Simulation summary

At the DFT (LDA) level, monoclinic Si2TaTi (P2_1/m) (4/4 SL) (remark: doubtful: it includes the strain energy of another functional's geometry) shows an enthalpy of formation of -0.68 eV/atom.
At the DFT (r2SCAN) level, hexagonal AlGe5Mn6Sc (P-6m2) shows a magnetic moment per atom of 0.00 μ_B/atom.
According to optB88-vdW, D022 Pt3V (I4/mmm) (-0.75% axial strain in the [110] direction) has a magnetic moment per atom of 0.16 μ_B/atom. Experimentally, unstrained Pt3V (I4/mmm) has a saturation moment per atom of 0.025 μB (4.2 K, high-field magnetization to 150 kOe).
At the r2SCAN+rVV10 level, orthorhombic K2Se2Te (Cmc2_1) shows a nearest-neighbour bond length d(Te–Se) of 2.60 Å and a nearest-neighbour bond length d(K–Se) of 3.36 Å.
According to r2SCAN+rVV10, Ge–Te–Se glass (10 at.% Ge, 30 at.% Te and 60 at.% Se) (remark: a learned potential made the glass) has a mass per unit volume of 4.777 g/cm³, an elastic modulus of 15.9 GPa, a mean coordination number (MCN) of 2.29, a mean bond length of 2.507 Å and a formation energy of 0.0104 eV/atom.
At the hybrid DFT (HSE06) level, LiFePO4 (Cmcm) shows a maximum magnitude of the atomic-sphere moment μ(Fe) of 3.46 μ_B. In experiments on LiFePO4 (olivine, Pnma), the ordered moment is 3.8 μB (for Fe, neutron diffraction).
At the DFT (r2SCAN) level, orthorhombic O4PdZn2 (Imma) (at T = 600 K) shows a third-order anharmonic force in classically sampled thermal configurations as a percent of the harmonic force of 23, a percentage contribution of four-phonon processes to the scattering of heat-carrying phonons of 13 and an off-diagonal contribution to lattice thermal conductivity in percent of 6.
According to r2SCAN+rVV10, orthorhombic Bi2Mg (Cmcm) has a zz component of the Mg electric-field-gradient tensor in its principal axis system of -0.59 ×10²¹ V/m², an EFG asymmetry (Mg) of 0.90, a magnitude of CQ(Mg) of 2.83 MHz and a highest pure quadrupole resonance frequency of magnesium of 0.759 MHz.
According to r2SCAN+rVV10, monoclinic Bi2In2PSr2 (C2/m) has a C46 of -0.7 GPa.
At the PBEsol+DMFT level, Cd substituting for Ti in InCoTiS3 (P21/m) (1 in 6) shows a largest long-lived d-shell local moment in the paramagnetic state of 0.647 μ_B and a maximum instantaneous local moment of a d shell of 1.557 μ_B.
At the DFT (r2SCAN) level, a rhombohedral Al3HfPd4(11-20) slab (R-3m) (slab thickness = 6.6 Å) shows a surface energy per unit area of 1.38 J m⁻².
According to r2SCAN+rVV10, Sr3PdSn3Bi2 (P-62m) has an imaginary part of the interband dielectric function at 0.5 eV of 51, an imaginary part of the interband dielectric function at 0.75 eV of 28, an imaginary part of the interband dielectric function at 1 eV of 18, an imaginary part of the interband dielectric function at 1.25 eV of 14, an imaginary part of the interband dielectric function at 1.5 eV of 15 and an imaginary part of the interband dielectric function at 2 eV of 14.
At the optPBE-vdW level, trigonal Cu7Pd2 (P-31m) (cell parameters taken from Ni7Pd2) shows a calculated band gap of 0.00 eV.
At the DFT-PBEsol level, orthorhombic Cd5Se3Te2 (Imm2) (biaxially strained by -1.6% in the (010) plane) shows a V/N of 29.9 A^3/atom.
According to DFT (r2SCAN), cubic CoIrSnTi (F-43m) has a local magnetic moment on Ti of 0.13 μ_B, a local magnetic moment on Co of 1.71 μ_B and a local magnetic moment on Ir of 0.21 μ_B.
According to DFT (r2SCAN), orthorhombic C2MoN2Nb3 (Pmm2) has a density of states N(E) averaged over approximately EF ± 0.2 eV of 0.418 states/eV per atom.
At the DFT (r2SCAN) level, Ti5Si3 on top of O-terminated diamond(100) shows a γ_int of -4.75 J m⁻².
At the DFT (r2SCAN) level, monoclinic Al2GaN3 (Cm) (at T = 600 K) shows a grain-interior phonon thermal conductivity parallel to a at 100 nm grain size of 16 W/m·K, a single-grain lattice thermal conductivity κl (b axis, 100 nm grain) of 31 W/m·K and a phonon thermal conductivity in the c direction inside one 100 nm grain of 16 W/m·K.
At the the study of a defect in DD-RSH-CAM (in r2SCAN's lattice) level, a Cu interstitial defect (Cu_i) in monoclinic Ga3N4Sc (Cm) shows a distance of the deepest charge transition level from the closer band edge, calculated with DD-RSH-CAM of 1.44 eV.
At the hybrid DFT (HSE06) level, tetragonal Cl2Cs2F4S (I4/m) shows a calculated minimum direct energy gap of 3.064 eV.
According to DFT (r2SCAN), MgPd2Si (Pnma) has a density of states at the Fermi level of 0.37 per eV per atom.
At the r2SCAN+rVV10 with HSE06 band edges level, a H interstitial defect (H_i) in tetragonal HgMgSe4Zn2 (I-42m) (in the growth environment that most promotes this defect) shows an energy of formation for net charge +1 with the electron chemical potential at the VBM of 0.46 eV and an energy of formation for net charge -1 with the electron chemical potential at the VBM of 3.69 eV.
At the r2SCAN+rVV10 level, C8H20BiCuI5N (P-1) shows a ΔE(VB1–VB2) of 0.08 eV.
According to DFT (LDA), tetragonal C2SiTi (P-4m2) has a frequency of the lowest Γ-point optical mode (negative values denote imaginary frequencies) of 259.4 cm⁻¹.
At the DFT (r2SCAN) level, orthorhombic FHOZn (Pnma) shows a V/N of 9.3 A^3/atom. When it is measured, the volume is 9.38 Å³/atom (diffraction).
According to DFT-PBEsol, monoclinic Cd4S2Te3Zn (Cm) (remark: doubtful: the gap is so narrow that the bands may be crossed or inverted) has a calculated band gap of 0.05 eV.
At the DFT (r2SCAN) level, monoclinic Cu2NiSe4Sn (C2) shows a V/N of 22.3 A^3/atom.
At the DFT-PBEsol level, orthorhombic As3Ga4In4P5 (Pmm2) shows a calculated minimum direct energy gap of 0.426 eV.
At the RPA@r2SCAN level, rhombohedral As2Sc3 (R-3m) shows an enthalpy of formation of -1.06 eV/atom.
According to WC, tetragonal InSeZr (P4/nmm) (remark: doubtful: it includes the strain energy of another functional's geometry) has an enthalpy of formation of -0.83 eV/atom.
According to DFT (r2SCAN), CaNi3Zn2 (P6/mmm) has an imaginary part of the interband dielectric function at 3 eV of 9.2 and an imaginary part of the interband dielectric function at 5 eV of 4.3.
At the hybrid DFT (HSE06) level, tetragonal EuO4V (I4_1/amd) shows an ε∞ of 3.89, an index of refraction of 1.97, a birefringence magnitude of 0.209, a R (below Eg) of 0.107 and an electronic polarisability of 9.78 Å³ per formula unit.